Simulation summary

DFT-PBEsol gives AuCd in R-3m, No. 166 a C33 of 189.7 GPa, a C44 of 27.24 GPa, a Voigt-Reuss-Hill Poisson ratio ν_VRH of 0.418, a longitudinal sound speed in the polycrystalline material of 3.218 km/s, a polycrystalline transverse sound velocity of 1.209 km/s and a ΘD (elastic) of 155.4 K. rev-vdW-DF2 gives calcite (calcium carbonate) a C33 of 86.2 GPa, a C44 of 35.0 GPa and a C66 of 47.1 GPa. In experiments on CaCO3 (R-3c), the C33 is 84 GPa (calcite), the C44 is 33.5 GPa (calcite) and the C66 is 43.3 GPa (calcite, single crystal). vdW-DF2 predicts that bismuth zinc oxyborate in Pba2, No. 32 has a C33 of 157 GPa, a C44 of 50.8 GPa and a C66 of 43.5 GPa. DFT-HSE06 predicts that NbW4 in I4/m, No. 87 has a C33 of 523.4 GPa, a C44 of 122.7 GPa, a Voigt-Reuss-Hill Poisson ratio ν_VRH of 0.298, a longitudinal sound speed in the polycrystalline material of 5.328 km/s, a polycrystalline transverse sound velocity of 2.859 km/s and a ΘD (elastic) of 376.1 K. rVV10 gives Se8Sn3Te in R-3m, No. 166 a C33 of 31.57 GPa, a C44 of 8.37 GPa and a Voigt-Reuss-Hill Poisson ratio ν_VRH of 0.292. revTPSS gives TlSe-type thallium indium diselenide a C33 of 77.8 GPa, a C44 of 15.2 GPa and a C66 of 12.2 GPa. Experimentally, TlInSe2 (I4/mcm) has a C33 of 83.54 GPa (single crystal, ultrasonic pulse-echo overlap), a C44 of 11.88 GPa (single crystal, ultrasonic pulse-echo overlap) and a C66 of 11.24 GPa (single crystal, ultrasonic pulse-echo overlap). DFT-HSE06 gives Cd6Ni in R-3, No. 148 a C33 of 119.4 GPa, a C44 of 8.51 GPa, a Voigt-Reuss-Hill Poisson ratio ν_VRH of 0.429, a longitudinal sound speed in the polycrystalline material of 2.994 km/s, a polycrystalline transverse sound velocity of 1.059 km/s and a ΘD (elastic) of 133.3 K. HSEsol gives BaH2In2 in P-3m1, No. 164 a C33 of 46.84 GPa, a C44 of 35.42 GPa, a Voigt-Reuss-Hill Poisson ratio ν_VRH of 0.162, a longitudinal sound speed in the polycrystalline material of 3.765 km/s, a polycrystalline transverse sound velocity of 2.391 km/s and a ΘD (elastic) of 287.1 K. DFT-r2SCAN predicts that SrPdAl3 in I4mm has a C33 of 119.6 GPa, a C44 of 43.41 GPa, a Voigt-Reuss-Hill Poisson ratio ν_VRH of 0.275, a longitudinal sound speed in the polycrystalline material of 5.362 km/s, a polycrystalline transverse sound velocity of 2.986 km/s and a ΘD (elastic) of 359.4 K. DFT-HSE06 predicts that sodium chlorate in P213, No. 198 has a C33 of 47.7 GPa, a C44 of 12.3 GPa and a C66 of 12.3 GPa. Measurements on NaClO3 (P213) find a C44 of 11.6 GPa (cubic, single crystal, 298 K). DFT-PBEsol predicts that In2Ni2Sb in P-3m1, No. 164 has a C33 of 161.8 GPa, a C44 of 33.74 GPa, a Voigt-Reuss-Hill Poisson ratio ν_VRH of 0.380, a longitudinal sound speed in the polycrystalline material of 3.997 km/s, a polycrystalline transverse sound velocity of 1.758 km/s and a ΘD (elastic) of 226.4 K. AM05 gives AlB2-type magnesium diboride in P6/mmm, No. 191 a C33 of 266 GPa, a C44 of 77.3 GPa and a C66 of 186 GPa. B3LYP gives quicklime a C33 of 210 GPa, a C44 of 80.9 GPa and a C66 of 80.9 GPa. In experiments on it, the C44 is 80.6 GPa (lime, single crystal, 298 K). DFT-r2SCAN gives BeN2OZn3 in P4/mmm, No. 123 a C33 of 283.3 GPa, a C44 of 34.88 GPa, a Voigt-Reuss-Hill Poisson ratio ν_VRH of 0.365, a longitudinal sound speed in the polycrystalline material of 6.112 km/s, a polycrystalline transverse sound velocity of 2.817 km/s and a ΘD (elastic) of 437.0 K. DFT-r2SCAN gives Hf3Si2 in P4/mbm, No. 127 a C33 of 212.6 GPa, a C44 of 126.2 GPa, a Voigt-Reuss-Hill Poisson ratio ν_VRH of 0.214, a longitudinal sound speed in the polycrystalline material of 5.152 km/s, a polycrystalline transverse sound velocity of 3.107 km/s and a ΘD (elastic) of 390.7 K. rVV10 predicts that Hf3Se2Te4 in P-3m1 has a C33 of 42.56 GPa, a C44 of 12.54 GPa and a Voigt-Reuss-Hill Poisson ratio ν_VRH of 0.234. DFT-HSE06 predicts that Au2La4O in I4/mmm, No. 139 has a C33 of 109.2 GPa, a C44 of 18.21 GPa, a Voigt-Reuss-Hill Poisson ratio ν_VRH of 0.345, a longitudinal sound speed in the polycrystalline material of 3.478 km/s, a polycrystalline transverse sound velocity of 1.692 km/s and a ΘD (elastic) of 188.4 K. DFT-PBEsol predicts that CsNa2Sb in R3m has a C33 of 18.66 GPa, a C44 of 2.09 GPa and a Voigt-Reuss-Hill Poisson ratio ν_VRH of 0.273. DFT-HSE06 predicts that GdB6 in Pm-3m has a C33 of 490 GPa, a C44 of 54.3 GPa and a C66 of 54.3 GPa. Experimentally, GdB6 (Pm-3m) has a C44 of 42 GPa (single crystal, 200 K, ultrasonic). vdW-DF3-opt2 predicts that CsCl-type cobalt aluminide has a C33 of 314 GPa, a C44 of 144 GPa and a C66 of 144 GPa. r²SCANh predicts that ZrB12 in Fm-3m has a C33 of 448 GPa, a C44 of 272 GPa and a C66 of 272 GPa. As measured, it has a C44 of 265 GPa (low-temperature measurement). DFT-PBEsol gives CaCuSi3 in I4mm a C33 of 160.5 GPa, a C44 of 64.58 GPa, an orientationally averaged unscreened plasma frequency of 5.651 eV, a basal-plane Drude plasma energy ħω_p of 6.632 eV, a Drude plasma energy ħω_p along the c axis of 2.797 eV and a direction-averaged ρλ of 16.80 10⁻¹⁶ Ω m². DFT-PBEsol gives CuOSc2Zr in P4/mmm, No. 123 a C33 of 289.3 GPa, a C44 of 64.62 GPa, an orientationally averaged unscreened plasma frequency of 3.598 eV, a basal-plane Drude plasma energy ħω_p of 3.103 eV, a Drude plasma energy ħω_p along the c axis of 4.424 eV and a direction-averaged ρλ of 15.03 10⁻¹⁶ Ω m². DFT-r2SCAN gives WGe2 in P6222 a C33 of 376.4 GPa, a C44 of 105.2 GPa, a Voigt-Reuss-Hill Poisson ratio ν_VRH of 0.258, a longitudinal sound speed in the polycrystalline material of 5.255 km/s, a polycrystalline transverse sound velocity of 3.003 km/s and a ΘD (elastic) of 402.2 K. DFT-HSE06 gives Mo2Si8VW in P4/mmm, No. 123 a C33 of 530.9 GPa, a C44 of 220.5 GPa, a Voigt-Reuss-Hill Poisson ratio ν_VRH of 0.165, a longitudinal sound speed in the polycrystalline material of 8.337 km/s, a polycrystalline transverse sound velocity of 5.280 km/s and a ΘD (elastic) of 734.0 K. DFT-r2SCAN gives Zr2SnC MAX phase in P63/mmc a C33 of 253 GPa, a C44 of 96.5 GPa and a C66 of 85.4 GPa. DFT-PBEsol predicts that GePtSr2 in R3m, No. 160 has a C33 of 25.27 GPa, a C44 of 3.38 GPa and a Voigt-Reuss-Hill Poisson ratio ν_VRH of 0.319. DFT-PBEsol predicts that AlBInSb3 in P3m1, No. 156 has a C33 of 132.1 GPa, a C44 of 25.17 GPa, a Voigt-Reuss-Hill Poisson ratio ν_VRH of 0.289, a Vickers hardness (empirical model) of 4.142 GPa, a longitudinal sound speed in the polycrystalline material of 4.172 km/s and a polycrystalline transverse sound velocity of 2.271 km/s. DFT-r2SCAN predicts that SbScV in I4/mmm, No. 139 has a C33 of 197.7 GPa, a C44 of 54.77 GPa, a Voigt-Reuss-Hill Poisson ratio ν_VRH of 0.275, a longitudinal sound speed in the polycrystalline material of 5.470 km/s, a polycrystalline transverse sound velocity of 3.047 km/s and a ΘD (elastic) of 375.6 K. DFT-PBEsol gives CuAl3P2Te2 in P-4m2 a C33 of 97.86 GPa, a C44 of 41.37 GPa, a Voigt-Reuss-Hill Poisson ratio ν_VRH of 0.301, a longitudinal sound speed in the polycrystalline material of 5.308 km/s, a polycrystalline transverse sound velocity of 2.832 km/s and a ΘD (elastic) of 329.1 K. DFT-PBEsol gives GeSc3Te2 in P-3m1, No. 164 a C33 of 105.6 GPa, a C44 of 56.11 GPa, an orientationally averaged unscreened plasma frequency of 3.733 eV, a basal-plane Drude plasma energy ħω_p of 3.762 eV, a Drude plasma energy ħω_p along the c axis of 3.674 eV and a direction-averaged ρλ of 20.09 10⁻¹⁶ Ω m². BLYP predicts that rock-salt AgCl in Fm-3m has a C33 of 39.8 GPa, a C44 of 8.4 GPa and a C66 of 8.4 GPa. Experimentally, AgCl (Fm-3m) has a C44 of 6.25 GPa (NaCl structure, single crystal, 298 K).